First-principles data

Q: What does DFT (LDA) give for HfTi2C2N [P-3m1]?
A: The electronic DOS in a window of about ±0.2 eV centered on the Fermi energy is 0.240 states/eV per atom.

Task: estimate the DFT-PBE result for B2 YZn [Pm-3m].
Answer: electronic DOS in a window of about ±0.2 eV centered on the Fermi energy 1.134 states/eV per atom, ⟨v_F⟩ 2.942 10⁵ m/s, direction-averaged ω_p 4.172 eV and ρ_0λ averaged over transport directions 10.13 10⁻¹⁶ Ω m²

Task: estimate the DFT-PBE result for CuRh [P-3m1].
Answer: electronic DOS in a window of about ±0.2 eV centered on the Fermi energy 1.084 states/eV per atom and ⟨v_F⟩ 3.416 10⁵ m/s

Q: What does DFT-PBEsol give for ordered Nb0.5Ta0.5Mo [Cmmm]?
A: The electronic DOS in a window of about ±0.2 eV centered on the Fermi energy is 0.663 states/eV per atom, the ⟨v_F⟩ is 6.318 10⁵ m/s, the Voigt–Reuss–Hill shear modulus is 82.06 GPa, the Young's modulus (Voigt–Reuss–Hill average) is 220.8 GPa, the Voigt-Reuss-Hill Poisson ratio ν_VRH is 0.345 and the polycrystalline longitudinal sound velocity is 5.414 km/s.

Task: estimate the DFT-PBE result for NiCuAl2 [P4/mmm].
Answer: electronic DOS in a window of about ±0.2 eV centered on the Fermi energy 0.243 states/eV per atom and ⟨v_F⟩ 9.068 10⁵ m/s

Task: estimate the DFT-r2SCAN result for Sc3TiN4 [Pm-3m] (+2% [111] uniaxial strain) (remark: doubtful).
Answer: electronic DOS in a window of about ±0.2 eV centered on the Fermi energy 0.165 states/eV per atom

Q: What does AM05 give for CaIrSi3 [I4mm] (with the lattice vectors of LaIrSi3)?
A: The electronic DOS in a window of about ±0.2 eV centered on the Fermi energy is 0.368 states/eV per atom.

Q: What does DFT-PBEsol give for LaFeO3 [Pm-3m]?
A: The electronic DOS in a window of about ±0.2 eV centered on the Fermi energy is 0.477 states/eV per atom, the spin polarisation near the Fermi level is -62.77 % and the highest spin moment of any atom is 2.438 μ_B.
When LaFeO3 (Pnma) is measured, the ordered moment is 4.65 μB (for Fe, 43 K, neutron powder diffraction).